Task: estimate the r2SCAN+rVV10 result for cubic PbLa3I3 [I4132].
Answer: volume 39 Å³/atom
When it is measured, the volume is 37.55 Å³/atom (293 K, diffraction).